DFT results

formula, space group, system, measured, method, volume per atom [Å³ per atom]
half-Heusler CoTiAs, -, -, -, DFT (r2SCAN), 14.4
cubic Na3KO2, Pn-3m, -, -, WC, 16.4
Ti2CP, P63/mmc, -, -, DFT-PBEsol, 12.2
cryolite-type FeNa3F6, -, -, FeNa3F6 (P21): volume 12.60 Å³/atom (diffraction), r²SCAN+U, 12.3
rhombohedral TiTaC2, R3m, -, -, PET-OMat-S (machine-learned potential), 13.7
cubic ZnCu2Zr, Fm-3m, -, volume 14.75 Å³/atom (diffraction), r²SCAN+rVV10, 14.5
kutnahorite (CaMnC2O6), -, -, -, r²SCAN+U, 11.2
tetragonal Ru2BaSi2, I4/mmm, -, -, DFT (r2SCAN), 20.7
cubic PbMg3S4, Pm-3m, -, -, DFT-PBEsol, 20.0
hexagonal Be2U6Li, P6/mmm, -, -, DFT (r2SCAN), 15.9
hexagonal NiHf5Sb3, P63/mcm, -, -, r²SCAN+rVV10, 19.7
orthorhombic CuMn4Rb3P4, Amm2, -, -, DFT (r2SCAN), 22.3
orthorhombic CoMnP2, Pmc21, -, -, DFT (r2SCAN), 11.7
CsZnCl3, Pm-3m, -, -, DFT-PBEsol, 24.4
hexagonal ZrN, P63/mmc, -, ZrN (Fm-3m): volume 11.99 Å³/atom (diffraction), PET-OMat-S (machine-learned potential), 12.1
hcp Ag, P63/mmc, started as hcp, volume 17.81 Å³/atom (diffraction), SCC-DFTB (tight binding), 19.3
hexagonal Ir4LaB, P6/mmm, NM calculation, -, DFT (r2SCAN), 15.9
Mg3OsH8, C2, -, -, DFT (r2SCAN), 9.1
half-Heusler PdScSb, -, P = 3 GPa, -, DFT-PBEsol, 20.3
delta-AuSn, P63/mmc, +2% biaxial strain in the (11-20) plane, unstrained AuSn (P63/mmc): volume 22.35 Å³/atom (diffraction), DFT (r2SCAN), 23.3
monoclinic PbGeS3, P21/c, -, -, DFT-PBE, 27.4
tetragonal Fe4NaAs2, P42/mnm, -, -, DFT (r2SCAN), 15.4
rutile PdO2, -, -, -, hybrid DFT (HSE06), 10.4
rhombohedral Ta7Hf2C8O2, R-3m, -, -, r²SCAN+rVV10, 11.6